Computed values

Calculations on NaCl-type tin arsenide with PET-OMat-S (machine-learned potential) yield a polycrystalline longitudinal elastic wave velocity vl of 4.213 km s⁻¹, a transverse acoustic velocity vT in polycrystalline form of 2.418 km s⁻¹ and a Debye temperature from elastic constants of 275.9 K. In experiments on it, the Debye temperature is 204 K (single crystal, calorimetric, T^3 term of low-temperature specific heat).
Calculations on zinc-blende boron phosphide (+1.5% equibiaxial strain in (001)) with GGA-PBEsol yield a polycrystalline longitudinal elastic wave velocity vl of 11.16 km s⁻¹, a transverse acoustic velocity vT in polycrystalline form of 7.332 km s⁻¹ and a Debye temperature from elastic constants of 1050 K. Experimentally, unstrained BP (F-43m) has a Debye temperature of 985 K.
With PET-OMAD-S (machine-learned potential), we obtain for rock-salt lead selenide (No. 225) a polycrystalline longitudinal elastic wave velocity vl of 3.027 km s⁻¹, a transverse acoustic velocity vT in polycrystalline form of 1.609 km s⁻¹ and a Debye temperature from elastic constants of 175.4 K. Measurements on PbSe (Fm-3m) find a longitudinal speed of sound of 3220 m/s (NaCl type), a transverse speed of sound of 1760 m/s (NaCl type) and a Debye temperature of 138 K (200 K, calorimetric).
Calculations on B20 cobalt monosilicide with PET-OMAD-S (machine-learned potential) yield a polycrystalline longitudinal elastic wave velocity vl of 7.503 km s⁻¹, a transverse acoustic velocity vT in polycrystalline form of 4.183 km s⁻¹ and a Debye temperature from elastic constants of 632.5 K. When it is measured, the Debye temperature is 625 K (B20, from elastic constants).
Calculations on antifluorite potassium oxide (No. 225) with PET-OMAD-S (machine-learned potential) yield a polycrystalline longitudinal elastic wave velocity vl of 4.378 km s⁻¹, a transverse acoustic velocity vT in polycrystalline form of 2.251 km s⁻¹ and a Debye temperature from elastic constants of 271.4 K.
With PET-OMAD-S (machine-learned potential), we obtain for rock-salt scandium nitride (No. 225) a polycrystalline longitudinal elastic wave velocity vl of 9.687 km s⁻¹, a transverse acoustic velocity vT in polycrystalline form of 6.107 km s⁻¹ and a Debye temperature from elastic constants of 896.1 K. Measurements on it find a Debye temperature of 721 K.
With LDA, we obtain for cubic strontium fluoride (No. 225) a polycrystalline longitudinal elastic wave velocity vl of 5.441 km s⁻¹, a transverse acoustic velocity vT in polycrystalline form of 2.872 km s⁻¹ and a Debye temperature from elastic constants of 386.4 K. Experiment gives SrF2 (Fm-3m) a longitudinal speed of sound of 5.435 km/s (fluorite), a transverse speed of sound of 2.845 km/s (300 K, Hill average of single-crystal elastic constants) and a Debye temperature of 380 K (from elastic constants, ultrasonic elastic constants at low temperature).
Calculations on β-mercury sulfide (No. 216) (at p = 2 GPa) with GGA-PBEsol yield a polycrystalline longitudinal elastic wave velocity vl of 3.372 km s⁻¹, a transverse acoustic velocity vT in polycrystalline form of 1.345 km s⁻¹ and a Debye temperature from elastic constants of 155.6 K. In experiments on HgS (cinnabar, P3121) at ambient pressure, the longitudinal speed of sound is 2.4 km/s and the transverse speed of sound is 1.27 km/s. In experiments on HgS (phase not stated) at ambient pressure, the Debye temperature is 152 K (calorimetric, extrapolated to 0 K).